First-principles data

## amorphous 66.3SiO2·20.5Al2O3·13.3MgO
r2SCAN with HSE06's shift results
remark: a learned potential made the glass
calculated Tauc-plot optical bandgap: 6.420 eV
n (λ = 633 nm): 1.542

## PuS2Br2 in No. 12
r2SCAN+rVV10 shifted to the HSE06 gap results
refractive index for 589 nm light polarised parallel to the b-axis: 1.64
RI at 589 nm (6° from the c axis): 2.23
refractive index at 589 nm for light polarized almost perpendicular to the bc plane: 2.73

## Cd4Se3S in No. 121
r2SCAN results
calculated energy band gap: 1.15 eV

## Sr2Mg3GaSn4 in P-4m2
r2SCAN results
calculated Eg (with SOC): 0.00 eV

## tantala in No. 12, ε_biax = -2.25% in the (010) plane, all other strains zero
SevenNet-l3i5 (machine-learned potential) results
strain energy: 11.90 meV atom⁻¹
average in-plane stress (σxx + σyy)/2 (tensile > 0): -4.737 GPa

## Mg4Pd2AgAu in No. 166
r2SCAN results
remark: metallic, and in good metals electrons carry most of the heat
bulk/shear modulus ratio: 2.82
longitudinal sound velocity: 4.21 km s⁻¹
transverse elastic wave velocity vt: 2.06 km s⁻¹
average sound velocity: 2.32 km s⁻¹
θD: 270 K
minimum lattice thermal conductivity: 0.71 W/(m K)

## Mg10Si3O14(OH)4 in No. 34
vdW-DF2 results
C33: 256 GPa
C44: 77.7 GPa
C66: 76.2 GPa

## tungsten digermanide in No. 62
r2SCAN results
plasma energy ħω_p: 1.6 eV
root mean square electron velocity on the Fermi surface: 0.38 ×10⁶ m/s
Fermi-level density of states g(EF) summed over spin: 0.11 per eV per atom
total e–ph coupling constant: 0.08
electron–phonon transport coupling constant λtr: 0.09
λtr-weighted median phonon energy: 23 meV

## Na2TlInO4 in No. 10
HSE06 results
calculated energy band gap: 2.41 eV

## LuIr3B2 in No. 191
r2SCAN results
mean density of states in a window of roughly ±0.2 eV centred on EF: 0.293 states/eV per atom
Drude plasma energy ħω_p averaged over directions: 4.390 eV
in-plane Drude plasma frequency: 3.361 eV
ħω_p,c: 5.936 eV
mean ρ0 × λ over crystal directions: 15.59 10⁻¹⁶ Ω m²
basal-plane resistivity scaling figure of merit (ρ0λ): 24.33 10⁻¹⁶ Ω m²

## Sc3Pb7 in Cmmm
r2SCAN results
mean atomic volume: 26.5 Å³/atom

## Mg2InNbN4 in No. 31
r2SCAN shifted to the HSE06 gap results
refractive index for 589 nm light polarised parallel to the a-axis: 2.43
refractive index for 589 nm light polarised parallel to the b-axis: 2.34
refractive index nc at 589 nm: 2.44

## Cs3LaI6 in No. 84
r2SCAN+rVV10 results
C11: 23.6 GPa
C12: 8.5 GPa
C13: 7.7 GPa
C33: 20.8 GPa
C44: 5.8 GPa
C66: 6.7 GPa

## Ru2TaSn in No. 139
r2SCAN results
plasma energy ħω_p: 4.07 eV
Fermi velocity vF (rms): 5.52 ×10⁵ m/s
ρ0λ product: 16.5 ×10⁻¹⁶ Ω m²
ωp,min: 1.68 eV
maximum plasma frequency: 6.64 eV
ρλ along the most favorable axis: 6.22 ×10⁻¹⁶ Ω m²

## TaNbFe2 in No. 225
r2SCAN results
G-modulus: 72.2 GPa
E: 193 GPa
Poisson ratio (ν): 0.33
mass per unit volume: 11.1 g/cm³
modulus of hydrostatic compression: 193 GPa
Ranganathan–Ostoja-Starzewski anisotropy index: 0.05

## CdHg4Te5 in No. 160
PET-MAD-S 1.6 (machine-learned potential) results
remark: without LO-TO splitting
highest Γ-point phonon frequency: 146 cm⁻¹
experiment: Hg0.8Cd0.2Te (alloy, F-43m): highest zone-centre phonon 154.2 cm⁻¹ (film, 30 K, far-infrared reflectivity)